Calculated properties

PET-MAD-S 1.6 (machine-learned potential) gives F3NSr3 (space group P2_1/m) a ΔEf of -3.00 eV atom⁻¹.
BEEF-vdW, with its ensemble's spread gives B2 RuTi (space group Pm-3m) a ΔEf of -0.76 eV atom⁻¹. In the lab, it shows a formation enthalpy of -154 kJ/mol (by calorimetry).
r2SCAN gives AgAuGa2Se4 (space group P2/m) a ΔEf of -0.45 eV atom⁻¹.
LDA gives FHMg (space group I4_1md) (remark: doubtful: it includes the strain energy of another functional's geometry) a ΔEf of -2.01 eV atom⁻¹.
r²SCAN+rVV10 predicts that AsIn3SSe2 (space group Pmn2_1) has a ΔEf of -0.57 eV atom⁻¹.
r²SCAN+U predicts that Co7(HPO4)4(PO4)2 (space group P-1) has a ΔEf of -1.96 eV atom⁻¹.
BEEF-vdW, with its ensemble's spread predicts that NbNi3 (space group Pmmn) has a ΔEf of -0.29 eV atom⁻¹. In experiments on NbNi3 (Pmmn), the formation enthalpy is -130 kJ/mol (by calorimetry).
HSE06 gives CuHgIS (space group Pna2_1) a ΔEf of -0.39 eV atom⁻¹.